Simulation summary

## BaAgHSe (P4/nmm)
DFT (r2SCAN) results
volume per atom: 22.4 Å³/atom

## Sc2Pt8P (P4/mmm), pressurized to 4.5 GPa
DFT (PBEsol) results
volume per atom: 15.1 Å³/atom

## MnPdPt2O6 (P1)
r2SCAN+U results
volume per atom: 11.8 Å³/atom

## BaCuNiF7 (C2)
r2SCAN+U results
volume per atom: 12.7 Å³/atom

## Ba2Ag2Zn4GaPb (C2)
PET-OMAD-S (machine-learned potential) results
volume per atom: 23.2 Å³/atom

## RbAcSe2 (P63/mmc)
DFT (PBEsol) results
volume per atom: 35.3 Å³/atom

## LaTaN2 (R-3m)
DFT (r2SCAN) results
volume per atom: 13.4 Å³/atom

## BaSrCu3O5 (Amm2)
vdW-DF3-opt2 results
volume per atom: 14.1 Å³/atom

## CrBe2 (P63/mmc)
DFT (r2SCAN) results
volume per atom: 9.5 Å³/atom

## Co3Sn2S2 (R-3m)
DFT (PBE) results
volume per atom: 15.8 Å³/atom
lab value: volume 15.54 Å³/atom (diffraction)

## zinc monoxide (Pnma)
r2SCAN+D3(BJ)-ATM results
volume per atom: 11.9 Å³/atom
lab value: ZnO (P63mc): volume 11.90 Å³/atom (298 K, diffraction)

## Ta3W2Mo (Cmmm), under biaxial strain of +0.5% in the (100) plane
PET-MAD-S 1.6 (machine-learned potential) results
volume per atom: 16.9 Å³/atom

## BGGSe (P1)
r2SCAN+rVV10 results
volume per atom: 26.5 Å³/atom

## Hf4N (Pm-3m)
hybrid DFT (HSE06) results
volume per atom: 18.3 Å³/atom

## Mg2AuSn (P4/mmm)
hybrid DFT (HSE06) results
volume per atom: 20.6 Å³/atom

## Rb2KAgF5 (C2/m)
DFT (r2SCAN) results
volume per atom: 19.3 Å³/atom

## Sn6Si3Ge (R3m), -0.5% uniaxial strain along [11-20]
r2SCANh results
volume per atom: 28.7 Å³/atom

## YBiO2Te (P21/m)
DFT (PBEsol) results
volume per atom: 20.8 Å³/atom

## Cd2SnS2Se (P3m1)
HSEsol results
volume per atom: 21.8 Å³/atom

## TlHgCoCl5 (C2/c)
r2SCAN+U+rVV10 results
volume per atom: 27.1 Å³/atom

## SnCd3S4 (I-42m)
DFT-LDA results
volume per atom: 26.1 Å³/atom

## Ag3Ga (Pm-3m), under biaxial strain of +1.6% in the (111) plane
PET-OMat-S (machine-learned potential) results
volume per atom: 17.8 Å³/atom

## tantalum(III) chloride (C2/m)
PBE0 results
volume per atom: 27.1 Å³/atom
lab value: TaCl3 (Fd-3m): volume 41.17 Å³/atom (diffraction)

## Ba2AmWO6 (C2/m)
r2SCAN+U results
volume per atom: 15.5 Å³/atom